Computed values

We ran DFT (r2SCAN) on HgZnSiTe4 [I-4, no. 82] and found that its electronic part of the relative permittivity (ε_el) is 10.18. We ran DFT (r2SCAN) on dolomite-type SrSn(BO3)2 and found that its electronic part of the relative permittivity (ε_el) is 3.01, its frequency of the lowest-lying optic mode at the zone centre is 120 cm^-1 and its highest optical phonon frequency for q → 0 including the nonanalytic term is 1392 cm^-1. When FeTiS [F-43m, no. 216] is calculated with DFT (r2SCAN), the electronic part of the relative permittivity (ε_el) is 18.97, the lowest optical phonon frequency is 301 cm^-1, the highest optical phonon frequency for q → 0 including the nonanalytic term is 415 cm^-1, the largest principal refractive index is 4.36 and the mean Born dynamical charge on Fe is -6.36 e. We ran DFT (r2SCAN) on CsLiCaS2 [I-4m2, no. 119] and found that its electronic part of the relative permittivity (ε_el) is 3.43, its lowest optical phonon frequency is 37 cm^-1, its highest optical phonon frequency for q → 0 including the nonanalytic term is 378 cm^-1 and its Li vibrational wavenumber (in phase with its own images) is 287 cm^-1. When KNi2Se3 [R-3m] is calculated with DFT (r2SCAN), the electronic part of the relative permittivity (ε_el) is 12.92, the lowest optical phonon frequency is 59 cm^-1, the highest optical phonon frequency for q → 0 including the nonanalytic term is 296 cm^-1, the largest principal refractive index is 4.10 and the mean Born dynamical charge on Ni is 0.30 e. We ran DFT (r2SCAN) on NaICl4 [P4/mbm] and found that its electronic part of the relative permittivity (ε_el) is 3.42, its lowest optical phonon frequency is 37 cm^-1, its highest optical phonon frequency for q → 0 including the nonanalytic term is 309 cm^-1 and its Na vibrational wavenumber (in phase with its own images) is 81 cm^-1. We ran hybrid DFT (HSE06) on tantalum dioxide fluoride [Pmma, no. 51] and found that its electronic part of the relative permittivity (ε_el) is 3.55, its frequency of the lowest-lying optic mode at the zone centre is 41 cm^-1 and its highest optical phonon frequency for q → 0 including the nonanalytic term is 1058 cm^-1. We ran DFT (r2SCAN) on ordered Sr0.5Ca0.5ZrO3 [P4_2mc, no. 105] and found that its electronic part of the relative permittivity (ε_el) is 4.25, its frequency of the lowest-lying optic mode at the zone centre is 55 cm^-1, its highest optical phonon frequency for q → 0 including the nonanalytic term is 780 cm^-1 and its mean polar phonon frequency is 126 cm^-1. We ran DFT (r2SCAN) on zirconium chloride [P2/c, no. 13] and found that its electronic part of the relative permittivity (ε_el) is 3.27. When RuAsP [Pmn2_1, no. 31] is calculated with DFT (r2SCAN), the electronic part of the relative permittivity (ε_el) is 18.57. When rhombohedral BaTiO3 [R3m] is calculated with hybrid DFT (HSE06), the electronic part of the relative permittivity (ε_el) is 4.78, the frequency of the lowest-lying optic mode at the zone centre is 167 cm^-1 and the highest optical phonon frequency for q → 0 including the nonanalytic term is 726 cm^-1. When BaTiO3 (tetragonal perovskite, P4mm) is measured, the electronic permittivity is 5.3 (single crystal, ellipsometry). When SiO2 [I-4m2] is calculated with DFT (r2SCAN), the electronic part of the relative permittivity (ε_el) is 2.09. As measured, SiO2 (amorphous) has an electronic permittivity of 2.15 (high-frequency dielectric constant). When PrBiO3 [Pnma, no. 62] is calculated with DFT (r2SCAN), the electronic part of the relative permittivity (ε_el) is 4.91, the frequency of the lowest-lying optic mode at the zone centre is 52 cm^-1, the highest optical phonon frequency for q → 0 including the nonanalytic term is 609 cm^-1 and the mean polar phonon frequency is 100 cm^-1. When rhombohedral double perovskite Ba2BiTaO6 is calculated with DFT (r2SCAN), the electronic part of the relative permittivity (ε_el) is 5.14, the frequency of the lowest-lying optic mode at the zone centre is 24 cm^-1 and the highest optical phonon frequency for q → 0 including the nonanalytic term is 775 cm^-1. We ran DFT (r2SCAN) on TlAgSe [F-43m, no. 216] and found that its electronic part of the relative permittivity (ε_el) is 23.84. We ran DFT (r2SCAN) on IrSbAs [P21/c] and found that its electronic part of the relative permittivity (ε_el) is 18.97, its frequency of the lowest-lying optic mode at the zone centre is 91 cm^-1 and its highest optical phonon frequency for q → 0 including the nonanalytic term is 291 cm^-1. When potassium lutetium tetrafluoride [Cmcm, no. 63] is calculated with DFT (r2SCAN), the electronic part of the relative permittivity (ε_el) is 1.93, the frequency of the lowest-lying optic mode at the zone centre is 28 cm^-1 and the highest optical phonon frequency for q → 0 including the nonanalytic term is 558 cm^-1. When BiHg2BeF7 [Pc] is calculated with hybrid DFT (HSE06), the electronic part of the relative permittivity (ε_el) is 2.75, the frequency of the lowest-lying optic mode at the zone centre is 24 cm^-1 and the highest optical phonon frequency for q → 0 including the nonanalytic term is 932 cm^-1. When LaBiO2Br2 [P2_1/m, no. 11] is calculated with DFT (r2SCAN), the electronic part of the relative permittivity (ε_el) is 4.89. We ran DFT (r2SCAN) on Ti2O3(C2O4) [C2/m, no. 12] and found that its electronic part of the relative permittivity (ε_el) is 4.30. When Zr3O4F4 [P-6, no. 174] is calculated with DFT (r2SCAN), the electronic part of the relative permittivity (ε_el) is 3.48, the frequency of the lowest-lying optic mode at the zone centre is 86 cm^-1, the highest optical phonon frequency for q → 0 including the nonanalytic term is 869 cm^-1 and the mean polar phonon frequency is 101 cm^-1. We ran DFT (r2SCAN) on gallium(III) phosphate [I-4, no. 82] and found that its electronic part of the relative permittivity (ε_el) is 2.41. Experimentally, GaPO4 (P3121) has an electronic permittivity of 2.57 (optical). We ran hybrid DFT (HSE06) on Ca(N3)2 [Fddd] and found that its electronic part of the relative permittivity (ε_el) is 2.89, its frequency of the lowest-lying optic mode at the zone centre is 75 cm^-1 and its highest optical phonon frequency for q → 0 including the nonanalytic term is 2312 cm^-1. When PtSnSe [P2_13, no. 198] is calculated with DFT (r2SCAN), the electronic part of the relative permittivity (ε_el) is 21.84, the frequency of the lowest-lying optic mode at the zone centre is 84 cm^-1 and the highest optical phonon frequency for q → 0 including the nonanalytic term is 207 cm^-1. When Li3La3W2O12 [P1, no. 1] is calculated with DFT (r2SCAN), the electronic part of the relative permittivity (ε_el) is 4.36, the frequency of the lowest-lying optic mode at the zone centre is 64 cm^-1, the highest optical phonon frequency for q → 0 including the nonanalytic term is 813 cm^-1 and the mean polar phonon frequency is 163 cm^-1. We ran DFT (r2SCAN) on Tl2Ni3S4 [Fmmm, no. 69] and found that its electronic part of the relative permittivity (ε_el) is 10.49, its lowest optical phonon frequency is 27 cm^-1, its highest optical phonon frequency for q → 0 including the nonanalytic term is 376 cm^-1, its largest principal refractive index is 3.38 and its mean Born dynamical charge on Ni is -0.14 e. We ran DFT (r2SCAN) on P3NSe3 [R3, no. 146] and found that its electronic part of the relative permittivity (ε_el) is 7.82. We ran DFT (r2SCAN) on molybdic anhydride [C2, no. 5] and found that its electronic part of the relative permittivity (ε_el) is 5.62. When MoO3 (Pnma) is measured, the electronic permittivity is 5.31. We ran DFT (r2SCAN) on hexagonal lanthanum trichloride and found that its electronic part of the relative permittivity (ε_el) is 3.60. In the lab, it shows an electronic permittivity of 3.71 (hexagonal, single crystal, along c, IR reststrahlen reflection fit). When NbP5O15 [C2, no. 5] is calculated with DFT (r2SCAN), the electronic part of the relative permittivity (ε_el) is 2.83, the lowest optical phonon frequency is -53 cm^-1 and the highest optical phonon frequency for q → 0 including the nonanalytic term is 1386 cm^-1. We ran DFT (r2SCAN) on Cs2LiYF6 [Fm-3m, no. 225] and found that its electronic part of the relative permittivity (ε_el) is 2.33, its lowest optical phonon frequency is 82 cm^-1 and its highest optical phonon frequency for q → 0 including the nonanalytic term is 447 cm^-1. We ran DFT (r2SCAN) on VO2F [Cc] and found that its electronic part of the relative permittivity (ε_el) is 5.16.